Simulation summary

ZnBeTe2 (#31), holes in the valence band / r2SCAN with spin–orbit coupling / highest power factor over relaxation time (300 K): 5.5 ×10¹⁰ W/(m K² s) / highest power factor over relaxation time (600 K): 17 ×10¹⁰ W/(m K² s) / highest power factor over relaxation time (900 K): 30 ×10¹⁰ W/(m K² s)
BaRh2Si9 (#15), (021) facet, Ba (out of BaRh) termination above Si, Rh (out of BaRh) and Si / r2SCAN / surface energy: 1.21 J/m²
U2RhIn8 (#123), (001) facet, 2 In termination above UIn / r2SCAN / work function: 4.23 eV
Mg2ZnO3 (#164) / r2SCAN / rms displacement along one axis at 298 K (Mg): 0.065 Å / rms displacement along one axis at 298 K (Zn): 0.071 Å / rms displacement along one axis at 298 K (O): 0.067 Å
VMo2Si (#131) / r2SCAN / quadrupole coupling size (Mo): 3.56 MHz / highest NQR line (Mo): 1.04 MHz / field gradient Vzz (Si): -0.82 ×10²¹ V/m² / field gradient's asymmetry (Si): 0.39
rhombohedral Cs4PbBr6 / revTPSS / volume: 44.6 Å³ per atom; vs experiment: volume 42.74 Å³/atom (293 K, diffraction)
Cu2ZnSnS4 (#82), under biaxial strain of -2.4% in the (001) plane / BEEF-vdW / volume: 20.5 Å³ per atom; vs experiment: unstrained Cu2ZnSnS4 (I-4): volume 20.02 Å³/atom (293 K, diffraction)
BaInAl (I4/mmm) / r2SCAN / volume: 31.9 Å³ per atom
Fddd InOF(100) with a Pm-3m SrHg(110) overlayer / r2SCAN+rVV10 with HSE06 band edges (remark: this method failed a lab check: a barrier's change between two metals on one substrate) / electron barrier: -0.65 eV / hole barrier: 3.79 eV
CaTiF6, (001) slab, thickness ~8 Å, H replacing the outermost F atoms / HSE12s / ionization energy: 8.07 eV
Y3Bi2Sb (#164) / r2SCAN+rVV10 / interband ε2 (3 eV): 12 / interband ε2 (5 eV): 8.5
Sr2Rh2Al (#71) / r2SCAN / resistivity times mean free path along worst axis: 27.0 ×10⁻¹⁶ Ω m²
Fe2MnPdNi4 (#123) / HSE06 / computed band gap: 0.00 eV
SiC (#8), (010) facet, t_film = 7.4 Å / r2SCAN / work function: 5.10 eV; vs experiment: SiC (phase not stated): work function 3.5 eV (apparent (Richardson) work function, thermionic emission)
LiAgAl2Se4 (#82) / r2SCAN / bulk over shear modulus: 2.51 / longitudinal sound speed: 4.20 km/s / transverse sound speed: 2.14 km/s / mean sound speed: 2.40 km/s / Debye temperature: 248 K / minimum lattice thermal conductivity: 0.57 W/(m K)
CuC2N3 (#63), applied [001]–[100] shear of +3.6% / HSE06+D3(BJ) / computed smallest direct gap: 3.606 eV / median energy of the optical transitions: 6.980 eV